First-principles data

formula  space group  system  method  result  experiment
Sc2MnCuC  P4/mmm  -  r2SCAN  volume-normalized absorption cross section of a small nanosphere in water (400–700 nm) 18 μm²/μm³; volume-normalized absorption cross section of a small nanosphere in water (700–1350 nm) 7.6 μm²/μm³  -
intermetallic Y4Ag3Au2  P-3m1, no. 164  -  r2SCAN  maximum ρλ over the transport axes 18.0 ×10⁻¹⁶ Ω m²  -
intermetallic SrNiAgGa  R3m, no. 160  -  r2SCAN+rVV10  enthalpy of formation -0.2 eV/atom  -
Tutton salt Rb2Ni(SeO4)2·6H2O  -  -  r2SCAN+U  atomic volume 11 Å³ per atom  volume 11.56 Å³/atom (293 K, diffraction)
indium iridium fluoride InIrF6  C2/m, no. 12  -  r2SCAN+rVV10  mean on-site interatomic force constant (IFC) for In 315 N/m; mean on-site interatomic force constant (IFC) for Ir 639 N/m; mean on-site interatomic force constant (IFC) for F 156 N/m  -
Cu(OH)Cl  P21/c  -  r2SCAN+U+rVV10  net magnetization 0.0 μ_B/atom  -
Sn3S4Se2  -  neutral missing tin atom in a sheet, 36-atom cell  HSE12  theoretical maximum bandgap in the neighbourhood of the Fermi energy 1.855 eV; theoretical HOMO-LUMO energy gap ΔEHL 1.855 eV  -
ScGe2  Cmcm  (010) surface  r2SCAN  surface energy per unit area 1.1 J/m2  -
lanthanum tungsten germanide LaWGe3  P63/mmc, no. 194  -  r2SCAN  Fermi-level DOS including spin-orbit effects 0.26 per eV per atom  -
GaAl4Sb5  Imm2  Sb on Al's site, site 4d at 0 0.4 0.0  HSE06  (+2/+1) level relative to the valence band maximum 0.53 eV; (+2/+1) level's depth below the conduction band minimum 1.07 eV; (+1/0) level relative to the valence band maximum 0.92 eV; (+1/0) level's depth below the conduction band minimum 0.68 eV  -
CaScAl2  P4/mmm  -  r2SCAN  11 component of the elastic stiffness tensor in Voigt notation 64.6 GPa; 12 component of the elastic stiffness tensor in Voigt notation 48.2 GPa; 13 component of the elastic stiffness tensor in Voigt notation 48.1 GPa; 33 component of the elastic stiffness tensor in Voigt notation 75.6 GPa; 44 component of the elastic stiffness tensor in Voigt notation 66.5 GPa; 66 component of the elastic stiffness tensor in Voigt notation 75.3 GPa  -
tantalum molybdenum silicide TaMo2Si6  C222, no. 21  -  r2SCAN  volume-normalized absorption cross section of a small nanosphere in water (400–700 nm) 6.9 μm²/μm³; volume-normalized absorption cross section of a small nanosphere in water (700–1350 nm) 1.9 μm²/μm³  -
intermetallic W2Ru3Ir3  P-6m2, no. 187  -  MS2  near-Fermi-level density of states (DOS, window half-width ≈ 0.2 eV) 0.429 states/eV per atom  -
ZnTi4N5  I4/m  -  r2SCAN  ρ 5.68 g/cm3; energy relative to competing phases 57 meV per atom; cohesive energy Ec 5.96 eV/atom; DOS at EF 0.27 per eV per atom  -
BaIn2Sn4  Cmmm  -  r2SCAN  DOS at EF 0.40 per eV per atom  -
Si3C  P-4m2, no. 115  -  r2SCAN  sum of the elastic compliance constants s11 and s12 at 0 K 4.12 1/TPa; elastic compliance constant s13 at T = 0 K -1.30 1/TPa; elastic compliance constant s33 at T = 0 K 4.72 1/TPa  -
barium manganese phosphide BaMnP  P4/nmm, no. 129  (100) surface plane, 5.7 Å film  r2SCAN  net magnetization 0.7 μ_B/atom  -
In6IBr5  C2/m  -  HSE06  theoretical minimum direct band gap 1.14 eV; theoretical E_gap with SO coupling 1.12 eV; theoretical minimum direct band gap with spin-orbit coupling 1.12 eV  -
silver gallium zirconium oxide AgGa2ZrO6  C2/c, no. 15  -  r2SCAN  enthalpy of formation -2.1 eV/atom  -
Ti2Ta4Ge3C3  C2/c, no. 15  -  r2SCAN  shortest Ti–C bond length 2.15 Å; shortest Ta–C bond length 2.17 Å; shortest Ti–Ge bond length 2.68 Å  -
niobium zinc boride Nb5ZnB2  I4/mcm, no. 140  -  r2SCAN  nearest-neighbour B–B distance 1.97 Å; shortest Nb–B bond length 2.40 Å; shortest Nb–Zn bond length 2.69 Å  -
copper magnesium vanadium oxide CuMgVO4  Cmcm, no. 63  -  r2SCAN  mean linear expansion coefficient α at 1000 K 15.1 ×10⁻⁶ K⁻¹  -
PbCuP2O7  P21/c  -  r2SCAN  E_hull 0.0 meV per atom; cohesive energy Ec 5.03 eV/atom; ρ 5.28 g/cm3; DFT+SOC formation energy -1.960 eV/atom  -
MgNiGeO4  Imma  -  r2SCAN+U  root-mean-square displacement of Mg along one axis at 298 K 0.066 Å; root-mean-square displacement of Ni along one axis at 298 K 0.061 Å; root-mean-square displacement of Ge along one axis at 298 K 0.054 Å; root-mean-square displacement of O along one axis at 298 K 0.067 Å  -